Crystal  Space group  System  Functional  Remark  Result  measured
Y₃RuO₇  C222₁, #20  -  r²SCAN  -  vibrational free energy (50 K) 63 meV/atom; vibrational free energy (100 K) 61 meV/atom; vibrational free energy (200 K) 52 meV/atom; vibrational free energy (298 K) 35 meV/atom; vibrational free energy (600 K) -53 meV/atom; vibrational free energy (1000 K) -227 meV/atom  -
Sr₂Pd₄Ga₃Sb  P-4m2, #115  -  r²SCAN  -  field gradient Vzz (Sr) -1.31 ×10²¹ V/m²; field gradient's asymmetry (Sr) 0.66; quadrupole coupling size (Sr) 9.70 MHz; highest NQR line (Sr) 1.56 MHz; field gradient Vzz (Sb) -15.1 ×10²¹ V/m²; field gradient's asymmetry (Sb) 0.00  -
Ag2Sc2NpS6  C2/m  -  r²SCAN  -  electron density of states mass 8.2 m_e; effective density of conduction states at 300 K 5.9e+20 per cm³; distance to the next conduction band of its spin 0.00 eV; hole mass 1.4 m_e; hole density of states mass 1.8 m_e; effective density of valence states at 300 K 6.2e+19 per cm³  -
Ba₈Ti₃Nb₄O₂₄  P3m1, #156  -  TASK  -  calculated excess of the least direct gap over the band gap in TASK 0.00 eV  -
LiYbAlF₆  P-31c, #163  -  r²SCAN  -  field gradient's asymmetry (F) 0.42  -
TlF(100)/GeAsSe(001) interface  -  -  r²SCAN+rVV10 with HSE06 band edges  -  valence offset (film less substrate) -0.18 eV; conduction offset (film less substrate) 1.04 eV  -
SrLuCuS3  Cmcm  Lu on Cu's site, in the growth that favours it most  r²SCAN with HSE06 band edges  further charges may be stable  formation energy with Fermi level in mid gap 3.17 eV  -
Sr₂PdZrO₆  P2₁/c, #14  -  r²SCAN  -  distance to the next valence band 0.00 eV  -
ScZr2Rh5  Pbam  -  r²SCAN  -  unscreened plasma energy of free electrons 3.28 eV; least unscreened plasma energy over polarisations 2.39 eV; lowest plasmon 10.11 eV; sunlight absorbed by an opaque piece 43 %; daylight through a 10 nm film 20 %; width of hyperbolic range 0.00 eV  -
ScSiTe₃  P-31m, #162  absolute temperature 300 K  r²SCAN+rVV10  -  lattice thermal conductivity (a) 6.6 W/(m K); lattice thermal conductivity (b) 6.6 W/(m K); lattice thermal conductivity (c) 1.3 W/(m K)  -
hexagonal La2O3  P-3m1  +0.75% uniaxial strain along [1-100]  mBEEF  -  volume 16.4 Å³ per atom  unstrained La2O3 (Ia-3): volume = 18.62 Å³/atom (diffraction)
TiVMoCo  P4mm  -  r²SCAN  -  states at the Fermi level per eV per atom of its element (Ti 3d) 0.51; states at the Fermi level per eV per atom of its element (V 3d) 0.91; states at the Fermi level per eV per atom of its element (Mo 4d) 0.68; states at the Fermi level per eV per atom of its element (Co 3d) 0.37  -
PbTiO₄  I4₁md, #109  n-type carriers  r²SCAN with spin–orbit coupling  -  highest power factor over relaxation time (300 K) 6.9 ×10¹⁰ W/(m K² s); highest power factor over relaxation time (600 K) 20 ×10¹⁰ W/(m K² s); highest power factor over relaxation time (900 K) 40 ×10¹⁰ W/(m K² s)  -
Mo2GeC  P63/mmc  (10-12) surface  r²SCAN  -  surface energy 1.66 J/m²  -
Rb₂ZrAs₂S₆  P-3, #147  absolute temperature 300 K  r²SCAN+rVV10  -  frequency below which heat is carried (50%) 35 cm-1; frequency below which heat is carried (90%) 107 cm-1  -
Ba₂MoN₂  I4/m, #87  -  r²SCAN  -  formation energy -0.64 eV per atom  -